Benchmark for calcite-type ZnCO3

Highest zone-center phonon (calculated without LO-TO splitting). Calculations give 1390 cm⁻¹ with PET-MAD-S 1.6 (machine-learned potential), 1433 cm⁻¹ with DFT-LDA, 1420 cm⁻¹ with r²SCAN+D3(BJ)-ATM, 1362 cm⁻¹ with MACE-MPA-0 (machine-learned potential), 1392 cm⁻¹ with PET-OMAD-S (machine-learned potential), 1404 cm⁻¹ with GGA-PBEsol, 1363 cm⁻¹ with RPBE, 1459 cm⁻¹ with HSE, 1370 cm⁻¹ with GGA-PBE and 1417 cm⁻¹ with r²SCAN. Measurements give 1408 cm⁻¹ (powder, Raman).

Lattice constant a. Calculations give 4.606 Å with DFT-LDA, 4.652 Å with r²SCAN, 4.656 Å with PBE0, 4.669 Å with vdW-DF-cx, 4.665 Å with GGA-PBEsol, 4.643 Å with MS2, 4.657 Å with HSE, 4.747 Å with revPBE, 4.677 Å with LAK, 4.64 Å with r²SCAN+rVV10, 4.694 Å with PBE+D3, 4.694 Å with B3LYP, 4.72 Å with GGA-PBE and 4.728 Å with BEEF-vdW. In the lab it is 4.653 Å (smithsonite).

Volume. Calculations give 9.337 Å³/atom with GGA-PBEsol, 9.37 Å³/atom with vdW-DF-cx, 9.2 Å³/atom with r²SCAN0, 9.43 Å³/atom with vdW-DF3-opt2, 9.34 Å³/atom with r²SCAN, 9.028 Å³/atom with DFT-LDA, 10.17 Å³/atom with RPBE, 9.802 Å³/atom with GGA-PBE, 9.45 Å³/atom with PBE0, 9.47 Å³/atom with HSE, 9.65 Å³/atom with revPBE+D3, 9.25 Å³/atom with r²SCAN+D4, 8.791 Å³/atom with vdW-DF-cx+U and 9.14 Å³/atom with HSEsol. Measurements give 9.39 Å³/atom (diffraction).

Static dielectric constant. Calculations give 10.85 with GGA-PBE, 10 with HSE, 9.655 with r²SCAN, 9.492 with r²SCAN+D3(BJ)-ATM, 10.01 with GGA-PBEsol and 11.1 with PBE+U. Experiment gives 9.5 (smithsonite) and 9.58 (powder, coaxial line at 900 MHz).

Entropy at 300 K. Calculations give 80.85 J/(K mol ZnCO3) with GGA-PBEsol and 81.55 J/(K mol ZnCO3) with PET-OMAD-S (machine-learned potential). In the lab it is 82.4 J/(mol K) (standard entropy, 298 K) and 82.4 J/(mol K) (standard entropy, 298.15 K).

Bulk modulus. Calculations give 122 GPa with HSE06, Reuss's bound, as under hydrostatic pressure, 128 GPa with HSE, 134 GPa with r²SCAN+D4, Reuss's bound, as under hydrostatic pressure, 124 GPa with revPBE+D3, 144 GPa with LDA, Reuss's bound, as under hydrostatic pressure, 131.3 GPa with GGA-PBEsol, 129 GPa with PBE0, 150 GPa with DFT-LDA, 114 GPa with GGA-PBE, 121 GPa with revTPSS, Reuss's bound, as under hydrostatic pressure, 136 GPa with r²SCAN, 141 GPa with r²SCAN+D3, 139 GPa with r²SCAN+D4 and 133 GPa with MS2. Experiment gives 124 GPa (compression equation of state).

Heat capacity at 300 K. Calculations give 79.95 J/(K mol ZnCO3) with PET-OMAD-S (machine-learned potential) and 80.05 J/(K mol ZnCO3) with GGA-PBEsol. In the lab it is 79.7 J/(mol K) (heat capacity, 298 K) and 79.71 J/(mol K) (heat capacity, smithsonite, 298 K).

Thermal expansion at 300 K. Calculations give 9.637 10⁻⁶/K with PET-OMAD-S (machine-learned potential) and 10.87 10⁻⁶/K with GGA-PBEsol. Measurements give 23.51 10⁻⁶/K (calcite type, along c, 298 K) and 9.07 10⁻⁶/K (calcite type, in the basal plane, 298 K).

Lattice thermal conductivity at 300 K. Calculations give 4.24 W/(m K) with Boltzmann equation in the hybrid HSE06, by the Boltzmann equation in HSE06, 4.743 W/(m K) with PET-OMAD-S (machine-learned potential), 5.192 W/(m K) with GGA-PBEsol, 4.745 W/(m K) with PET-MAD-S 1.6 (machine-learned potential), 5.3 W/(m K) with r²SCAN and 5.27 W/(m K) with Boltzmann equation in r²SCAN. Experiment gives 3.43 W/(m K) (thermal conductivity, polycrystal, 97% dense, 308 K, steady state) and 3.47 W/(m K) (thermal conductivity, polycrystal, 308 K, Birch-type apparatus on machined disks).

Lattice constant c. Calculations give 14.95 Å with HSE06+D3, 15.03 Å with revTPSS, 15.1 Å with PBE0, 14.9 Å with SCAN, 15.48 Å with BLYP, 14.88 Å with GGA-PBEsol, 14.96 Å with r²SCAN, 15.06 Å with PBE+D3, 15.02 Å with optB88-vdW, 14.55 Å with DFT-LDA, 14.99 Å with rev-vdW-DF2, 15.11 Å with HSE, 15.26 Å with GGA-PBE and 15.36 Å with BEEF-vdW. Measurements give 15.02 Å (smithsonite).